- monoclinic Lu<sub>2</sub>O<sub>11</sub>Ti<sub>4</sub> (C2/c): r²SCAN cell volume per atom 11.6 Å^3/atom
- monoclinic Li<sub>3</sub>PaPu<sub>2</sub>S<sub>6</sub> (C2/m): r²SCAN cell volume per atom 21.5 Å^3/atom
- orthorhombic AlCo<sub>2</sub>Cu<sub>2</sub>Ta (Imm2): GGA-PBEsol cell volume per atom 12.4 Å^3/atom
- rhombohedral ordered Zr<sub>0.875</sub>Ti<sub>0.125</sub>V<sub>2</sub>O<sub>7</sub> (R-3): r²SCAN cell volume per atom 17.2 Å^3/atom
- orthorhombic Cr<sub>4</sub>Si<sub>5</sub>Ta<sub>2</sub> (Ibam): r²SCAN cell volume per atom 13.0 Å^3/atom
- orthorhombic Ca<sub>2</sub>O<sub>4</sub>Sn (Cmce): r²SCAN cell volume per atom 13.6 Å^3/atom [measured: Ca2O4Sn (Pbam): volume 13.02 Å³/atom (diffraction)]
- tetragonal AgHfRuY (P4mm): r2SCAN+SOC cell volume per atom 20.0 Å^3/atom
- C2ZnN2S2 (P21/c): rVV10 cell volume per atom 17.8 Å^3/atom
- monoclinic AlCoNa<sub>2</sub>O<sub>4</sub> (P2/m): MACE-MPA-0 (machine-learned potential) cell volume per atom 9.9 Å^3/atom
- monoclinic Br<sub>2</sub>I<sub>4</sub>Tl<sub>2</sub>U (C2/m): r2SCAN+U cell volume per atom 42.3 Å^3/atom
- AgN₂O₆ (C2/c): r2SCAN+rVV10 cell volume per atom 13.6 Å^3/atom
- trigonal AsB<sub>4</sub>N<sub>2</sub>P (P3m1), pressurized to 6 GPa: HSE06 cell volume per atom 8.9 Å^3/atom
- trigonal MgO<sub>6</sub>Zn<sub>5</sub> (P3m1): PBEsol+U cell volume per atom 10.9 Å^3/atom
- monoclinic ReTa<sub>4</sub>Te<sub>10</sub> (Cm): r2SCAN+rVV10 cell volume per atom 26.8 Å^3/atom
- monoclinic LaNa<sub>2</sub>O<sub>6</sub>Tc (P2<sub>1</sub>): r²SCAN cell volume per atom 13.0 Å^3/atom
- orthorhombic O<sub>5</sub>Sr<sub>4</sub>Zn (Pca2<sub>1</sub>), nonmagnetic calculation: r²SCAN cell volume per atom 16.2 Å^3/atom
- rhombohedral Bi<sub>2</sub>Se<sub>3</sub> (R-3m), under uniaxial strain of -1.5% in the [1-100] direction: r2SCAN+D3(BJ) cell volume per atom 28.9 Å^3/atom [measured: unstrained Bi2Se3 (R-3m): volume 28.38 Å³/atom (diffraction)]
- KNaMgCl4 (P21/m): r2SCAN+rVV10 cell volume per atom 26.6 Å^3/atom
- YCr2GeSi (I4mm): r²SCAN (remark: not the ground state; doubtful) cell volume per atom 17.8 Å^3/atom
- half-Heusler CuMgSb (F-43m): GGA-PBEsol cell volume per atom 19.5 Å^3/atom [measured: volume 19.55 Å³/atom (diffraction)]
- orthorhombic BaPd<sub>2</sub>Sn<sub>5</sub> (Immm): r²SCAN cell volume per atom 26.0 Å^3/atom
- rhombohedral Co<sub>3</sub>GePdSi<sub>3</sub> (R3), pressurized to 10 GPa: GGA-PBEsol cell volume per atom 11.3 Å^3/atom
- Ba4CuAgAu2O8 (I4/mmm): r²SCAN cell volume per atom 17.6 Å^3/atom
- tetragonal Fe<sub>7</sub>Ir (I4/mmm): r²SCAN cell volume per atom 12.2 Å^3/atom